At the hybrid DFT (HSE06) level, monoclinic KBaYSi₂O₇ [P2₁/c] shows a theoretical Eg of 6.49 eV.

At the DFT (r2SCAN) level, HgSbAs [P3m1] shows a density of states N(E) averaged over approximately EF ± 0.2 eV of 0.258 states/eV per atom, a mean Fermi speed of 7.959 10⁵ m/s, a modulus of rigidity (Hill average) of 10.42 GPa, a polycrystalline Young's modulus (Hill) of 25.46 GPa, a second-order elastic constant C11 of 63.01 GPa and a second-order elastic constant C12 of 11.04 GPa.

According to DFT (PBEsol), rhombohedral AgYPo₂ [R3̄m] has a theoretical Eg of 0.41 eV.

At the r²SCAN+rVV10 level, hexagonal SnBeSe₂ [P6₃mc] shows a mass density of 5.052 g/cc, a mean nearest-neighbour distance of 2.399 Å, a cell length a of 3.745 Å, a lattice constant c of 15.46 Å and an average distance from the Be site to its 4 nearest neighbors of 2.280 Å.

At the r²SCAN+rVV10 level, hexagonal CsGdS₂ [P6₃/mmc] (300 K) shows a phononic part of the thermal conductivity of 3.9 W/m-K, an isotopically pure lattice thermal conductivity of 3.9 W/m-K, a lattice thermal conductivity including grain-boundary scattering (100 nm grains) of 2.7 W/m-K, a lattice contribution to the thermal diffusivity of 2.9 mm²/s, a constant-volume heat capacity of 1.34 MJ/(m³ K) and a heat-capacity-weighted mean anharmonic linewidth relative to frequency (%) of 1.6.

At the DFT (PBEsol) level, Zn5In2S8 [I-4m2] shows a theoretical lowest direct band-gap energy E_dir of 1.522 eV. Measurements on Zn5In2S8 (P3m1) find a band gap of 2.88 eV (powder, diffuse reflectance).

At the DFT (PBEsol) level, hexagonal Sr₂PtCu [P6₃/mmc] shows an average volume per atom of 31.0 A^3/atom.

According to DFT (r2SCAN), YScO2S [P4mm] has a theoretical change in the smallest direct energy gap per unit volumetric strain of -3.01 eV and an incompressibility K of 107 GPa.

According to DFT (r2SCAN), the (111) face of tetragonal Ag₂ZnIn₇ [I4/mmm] (remark: perhaps lowered by a distortion) has a surface energy σ of 0.48 J m-2.

According to DFT (r2SCAN), Ga2ZrO5 [C2/c] has a ΔHf of -2.58 eV atom⁻¹.

According to r²SCAN+rVV10 shifted to the HSE06 gap, orthorhombic RaBrCl [Pnma] has a refractive index at 589 nm for light polarized along a of 1.85, a b-axis refractive index at 589 nm of 1.86 and an index of refraction along c at a wavelength of 589 nm of 1.86.

According to DFT (r2SCAN), Sc2Pd6Pt [Fmmm] has a ħω_p of 4.48 eV, an rms band velocity at the Fermi level of 5.29 ×10⁵ m/s, a figure of merit ρ0λ of 14.3 ×10⁻¹⁶ Ω m², an ωp,min of 4.08 eV, a highest plasma frequency ωp in any direction of 4.95 eV and a resistivity × MFP along the best axis of 12.2 ×10⁻¹⁶ Ω m².

According to r²SCAN+rVV10 shifted to the HSE06 gap, monoclinic Hg₂As₃Br [C2/c] has a theoretical energy difference ΔE (absorption onset minus band gap) of 0.38 eV, a direct optical absorption onset E_onset at 10 μm⁻¹ of 2.03 eV, an optical absorption coefficient for vertical transitions at a wavelength of 589 nm of 18 per μm and an ideal solar cell efficiency for a 0.5 μm thick absorber with direct absorption only of 19.5 %.

According to r²SCAN+rVV10, tetragonal CePmO₂I₂ [P4mm] has a m* of holes parallel to the (001) plane of 20 m0.

At the DFT (r2SCAN) level, tetragonal Sr₂Cu₃SnGe₄ [P4̄m2] shows a ħω_p of 4.07 eV, an rms band velocity at the Fermi level of 6.51 ×10⁵ m/s, a figure of merit ρ0λ of 22.4 ×10⁻¹⁶ Ω m², an ωp,min of 1.77 eV, a highest plasma frequency ωp in any direction of 4.83 eV and a resistivity × MFP along the best axis of 16.5 ×10⁻¹⁶ Ω m².

At the DFT (r2SCAN) level, cubic FeRuIrAl [F4̄3m] shows an electron occupation of the 3p subshell per aluminum atom of 2.3 and an occupied Al 3p band center relative to the Fermi level of -3.96 eV.